composition	unit cell volume (measured)
C11H12O (P-1, Z = 2, 200 K, diffraction)	436.2 Å³, or 9.09 Å³ per atom
Eu2O3 (I213, 80 atoms per cell, diffraction)	1274 Å³, or 15.92 Å³ per atom